Calculated properties

In experiments on unstrained Ca (Fm-3m), the resistivity is 3.5 μΩ cm (293 K) and the resistivity is 3.6 μΩ cm (298 K, conductivity). fcc Ca in Fm-3m, no. 225 (-1% (111) biaxial strain) was studied in DFT (PBEsol), where its resistivity from phonons at 300 K (in the basal plane) equals 10.31 μΩ cm, its resistivity from phonons at 300 K (along c) equals 10.38 μΩ cm and its electrons' mean free path at 300 K equals 15.45 nm. Mn2SrO4 in Ama2, no. 40 was studied in DFT (r2SCAN), where its calculated least direct gap equals 1.75 eV. Within DFT (PBEsol), Au5Li in F-43m, no. 216 is found to have a calculated band gap of 0.00 eV. Within DFT (r2SCAN), Ni4MnLu in F-43m, no. 216 is found to have a largest atomic moment of 4.08 μB, a magnetisation of 0.83 T, a size of the spin polarisation at Fermi level of 70 % and a lead of parallel spins over the best other order of 92 meV per magnetic atom. Within RPBE, Zn3Hf in Fm-3m, no. 225 is found to have a calculated band gap of 0.00 eV. Within DFT (LDA), LiBS2 in P3m1, no. 156 (uniaxial strain ε = +1% along [0001]) is found to have a lowest optical phonon at the zone centre (negative if imaginary) of 123.3 cm⁻¹. Within LAK, löllingite (FeAs2) is found to have a calculated smallest direct gap of 0.850 eV. Within r2SCAN+rVV10, ThSbAs in I4/mmm, no. 139 is found to have a magnetic moment of 0.00 μB/atom. Be2GeO4 in P-1 (temperature: 300, bands: hse06, carriers: electrons, doping: 19) was studied in derived from HSE06 and from r2SCAN's bands fitted to HSE06's (with spin-orbit coupling), where its calculated band gap with spin-orbit coupling equals 5.50 eV. Ca4Bi2Te in Cc was studied in r2SCAN+rVV10, where its formation energy equals -1.32 eV/atom. Within DFT (r2SCAN), C14 Be2Mo is found to have a formation energy of -0.33 eV/atom. wurtzite BP in P63mc (+2.4% biaxial strain in the (11-20) plane, other dimensions held) was studied in DFT (LDA), where its hole mass (harmonic mean over directions) equals 0.364 m_e. In2Sc2YN5 in I4mm, no. 107 was studied in PET-OMat-S (machine-learned potential), where its shear modulus (Hill average) equals 104.0 GPa, its Young's modulus (Hill average) equals 257.5 GPa, its elastic constant C11 equals 320.4 GPa, its elastic constant C12 equals 59.50 GPa, its elastic constant C13 equals 114.0 GPa and its elastic constant C33 equals 257.3 GPa. When TaP (I41md) is measured, the band gap is 0 eV (metallic, no gap). Within BLYP, TaP in I41md is found to have a calculated band gap of 0.00 eV. Within GLLB-SC, MgCN2 in R-3m (-1.2% biaxial strain in the (0001) plane) is found to have a calculated band gap of 6.08 eV. YP in Fm-3m, no. 225 (at the lattice parameters of LaP) was studied in rev-vdW-DF2, where its density of states within about 0.2 eV of the Fermi level equals 0.073 states/eV per atom. CaPtO6H6 in P-31c, no. 163 was studied in r2SCAN+rVV10, where its density equals 4.21 g/cm³ and its cohesive energy equals 4.14 eV/atom. Within DFT (PBEsol), Zr3C in P63/mmc is found to have a volume of 18.2 Å³/atom. TiMn2AlC2 in P63/mmc was studied in DFT (r2SCAN), where its density equals 5.28 g/cm³, its energy above competing phases equals 7 meV/atom, its cohesive energy equals 5.45 eV/atom and its states at Fermi level equals 0.42 per eV per atom. Within DFT (r2SCAN), SnInPt in F-43m, no. 216 is found to have a share of sunlight that a flat surface absorbs of 35 %, a plasmonic quality −ε1/ε2 at 633 nm of 0.09, a reflectance at 633 nm of 48 %, a transmittance of daylight through a film 10 nm thick of 27 %, a contrast of the reflectance between polarisations at 633 nm of 0 points and a ratio of the second-greatest to the greatest of the three principal plasma energies of 1. Al8Re4La in I4/mmm, no. 139 (pH: 7) was studied in a Pourbaix diagram (r2SCAN, with tabulated energies of ions and oxides), where its driving force to decompose in water at pH 7 and 0 V equals 2.90 eV per atom and its share of its atoms other than O and H that dissolve or leave as gas at pH 7 and 0 V equals 8 %. Within r2SCAN+rVV10, LiAs3O4Cl2 in Cc, no. 9 is found to have a volume of 16.6 Å³/atom. InBO2 in R-3c, no. 167 was studied in DFT (r2SCAN), where its electron effective mass equals 0.69 m_e. MnCuKF6 in Pccm, no. 49 was studied in DFT (r2SCAN), where its largest atomic moment equals 3.22 μB, its magnetisation equals 0.00 T and its lead of parallel spins over the best other order equals -102 meV per magnetic atom.